Compound  Symmetry  Case  Method  Remark  Result  measured
orthorhombic Tl3PbI5  No. 19  -  r2SCAN shifted to the HSE06 gap+SOC  -  refractive index in the long-wavelength limit 2.65; electronic contribution to the dielectric constant 7.00; optical constant n at 589 nm 3.01; zero-frequency electronic birefringence Δn(0) 0.031; optical anisotropy Δn (589 nm) 0.064; direct absorption onset at α = 1 μm⁻¹ 2.52 eV  -
BaNi6Cr6GeO18  R-3  -  HSE06  -  total magnetic moment per atom 0.00 μB/atom  -
(021) orthorhombic La2Al2Ge surface  No. 63  outermost layer La, subsurface La and Al  r2SCAN  -  work function φ 2.58 eV  -
monoclinic CaAu4Ge2  No. 12  -  r2SCAN  -  absolute value of the nuclear quadrupole coupling constant of germanium 26.0 MHz; highest ν_NQR(Ge) 4.20 MHz  -
tetragonal Ti5RhIr4  No. 123  -  r2SCAN  -  reflectance at 450 nm 54 %; reflectance at 550 nm 54 %; reflectance at 633 nm 53 %; reflectance at 650 nm 53 %  -
monoclinic Mg2V3O8  No. 12  -  r2SCAN+U  -  magnesium phonon band centre 273 1/cm; vanadium phonon band centre 309 1/cm; oxygen phonon band centre 459 1/cm  -
(0001) rhombohedral Ti3VTe8 surface  No. 166  outermost layer 4 Te, subsurface Ti3V  r2SCAN+rVV10  -  magnetic moment within the atomic spheres of the uppermost V atoms 1.78 μ_B  -
rhombohedral Mg4Ni5Sn6  No. 160  -  r2SCAN  -  elastic modulus c11 145 GPa; elastic modulus c12 59.4 GPa; elastic modulus c13 62.2 GPa; elastic modulus c33 141 GPa; elastic modulus c44 46.0 GPa; elastic modulus c14 3.7 GPa  -
tetragonal TiIrNiZn  No. 119  -  r2SCAN  -  DOS within ~0.2 eV of E_F 0.352 states/eV per atom; mean magnitude of the group velocity on the Fermi surface 5.409 10⁵ m/s; unscreened plasma energy averaged over polarisation directions 4.633 eV; in-plane Drude plasma frequency 2.181 eV; direction-averaged ρλ 13.35 10⁻¹⁶ Ω m²; (ρλ)_ab 52.97 10⁻¹⁶ Ω m²  -
In0.75Ga0.25As0.1875P0.8125/Zn0.6875Cd0.3125Se0.75Te0.25 grown on InP(110)  -  -  HSE06+SOC  this method failed a lab check: barrier for electrons  conduction band lineup (Zn0.6875Cd0.3125Se0.75Te0.25 measured from In0.75Ga0.25As0.1875P0.8125) 0.199 eV  -
tetragonal Nb3Se2  No. 139  -  rVV10  -  length of lattice vector a 3.442 Å; cell length c 17.18 Å; ρ 7.126 g/cm3; mean nearest-neighbor separation 2.754 Å  -
3R-WSe2  R3m  -  r2SCAN+SOC  The undoped crystal's own electrons and holes change the coefficient by 10 μV/K or more up to 10¹⁸ per cm³ at 900 K, and the second set's often at heavier doping and lower temperature too. Those values hang on the gap, and on giving electrons and holes the same relaxation time. r2SCAN usually makes a gap too narrow. HSE06 gives these bands a gap of 1.36 eV  Seebeck coefficient S of the undoped material at 600 K -188 μV K⁻¹; Seebeck coefficient S of the undoped material at 900 K -117 μV K⁻¹  -
hexagonal MgZrTe2  No. 194  at 1 GPa  HSE06  -  calculated bandgap energy 0.50 eV  -
cubic BN (boron nitride)  No. 216  boron-site magnesium next to a nitrogen vacancy (Mg_B–V_N)  r2SCAN  v_N can rearrange into a lower defect  binding energy for Mg_B× + V_N•• → (Mg_B-V_N)•• (positive means attraction) 3.39 eV; binding energy for Mg_B′ + V_N•• → (Mg_B-V_N)• (positive means attraction) 3.74 eV; binding energy for Mg_B′ + V_N• → (Mg_B-V_N)× (positive means attraction) 3.30 eV; binding energy for Mg_B′ + V_N× → (Mg_B-V_N)′ (positive means attraction) 3.34 eV; binding energy for Mg_B′ + V_N′ → (Mg_B-V_N)′′ (positive means attraction) 2.43 eV  -
orthorhombic La12MgNi5  No. 71  -  r2SCAN  -  nearest-neighbour Ni–Ni distance 2.70 Å; d_NN(La–Ni) 2.75 Å; d_NN(La–Mg) 3.57 Å  -
monoclinic C2H8N2  No. 14  at 1 GPa  rVV10  -  CBM effective mass 0.60 m₀  -
tetragonal DyPd2Si2  No. 139  -  r2SCAN  -  rms Fermi velocity √⟨v_F²⟩ 0.70 ×10⁶ m/s; logarithmic moment ω_ln of the Eliashberg function 16 meV; root-mean-square phonon energy ħω_2 weighted by electron–phonon coupling 23 meV; electron-phonon coupling constant λ times mean square phonon energy 200 meV²; λ-weighted median phonon energy 13 meV; highest phonon energy ħω_max 57 meV  -
orthorhombic TiPt4Al3  No. 51  -  r2SCAN  -  bare intraband plasma frequency ħω_p 3.16 eV; minimum unscreened ħω_p over polarizations 2.18 eV; ħω of the lowest plasmon 18.70 eV; opaque-surface solar absorptance α_sol 42 %; daylight transmittance of a 10 nm film 23 %; bandwidth of hyperbolic dispersion 0.00 eV  -
orthorhombic Pt2O3 (platinum sesquioxide)  No. 65  -  r2SCAN  -  N(E_F) with SOC 0.35 per eV per atom; atomization energy per atom with SOC 4.24 eV atom⁻¹  -
Pt2Si  I4/mmm  -1% uniaxial strain along [001]  MACE-MPA-0 (machine-learned potential)  doubtful  energy relative to the unstrained structure 0.634 meV atom⁻¹; uniaxial stress (tension positive) -1.362 GPa  -
Sn5(BF4)F9  P21/c  O on F's site, site 4e at 0.36 0.64 0.61, in the growth that favours it most  r2SCAN+rVV10 with HSE06 band edges  -  formation energy ΔE_f with the Fermi level at the center of the bandgap 0.19 eV  -
rhombohedral Cd5Hg3Se6Te2  No. 160  -  PET-MAD-S 1.6 (machine-learned potential)  without LO-TO splitting  highest Γ-point phonon frequency 186 1/cm  -
monoclinic hafnium dioxide  No. 14  hafnium-site tin next to a hafnium vacancy (Sn_Hf–V_Hf)  PBE0  the host may rearrange around Sn_Hf–v_Hf(0); Sn_Hf–v_Hf can rearrange into a lower defect; the host may rearrange around v_Hf(0)  binding energy for Sn_Hf× + V_Hf× → (Sn_Hf-V_Hf)× (positive means attraction) -0.65 eV  -
Sn2Bi2Te5  Cm  -  r2SCAN  -  cell volume per atom 35.5 Å^3/atom  -
perovskite strontium metagermanate  -  -  GW (G₀W₀@r2SCAN)  -  calculated bandgap energy 2.57 eV  band gap = 2.7 eV (cubic perovskite)
Ba2MnSi2O7  C2/c  (110) surface, ending in O over O and BaSi  r2SCAN+U  -  magnetic moment within the atomic spheres of the uppermost Mn atoms 4.04 μ_B  -
triclinic NiCoO3  No. 2  -  r2SCAN+U  -  elastic modulus c11 368 GPa; elastic modulus c12 140 GPa; elastic modulus c13 139 GPa; elastic modulus c22 359 GPa; elastic modulus c23 140 GPa; elastic modulus c33 307 GPa  -
trigonal WV2S2Se4  No. 156  -  LDA  -  total magnetic moment per atom 0.18 μB/atom  -
indium orthovanadate-V  -  -1% (100) biaxial strain  HLE17  -  reciprocal of the direction-averaged inverse hole effective mass 1.419 m₀  -
monoclinic C6H5BrN2O  No. 14  -  r2SCAN+rVV10  -  E_above_hull 263 meV atom⁻¹; atomization energy per atom 4.96 eV atom⁻¹; ρ 2.00 g/cm3  -
triclinic Bi2Cu5B4O14  No. 2  temperature: 300 K  r2SCAN  -  wavenumber below which vibrational modes carry 50% of the heat current 42 1/cm  -
rhombohedral Ba4HfS6  No. 167  temperature: 300 K  r2SCAN+rVV10  -  50% thermal conductivity accumulation frequency at 100 nm grain size 45 1/cm; 90% thermal conductivity accumulation frequency at 100 nm grain size 110 1/cm  -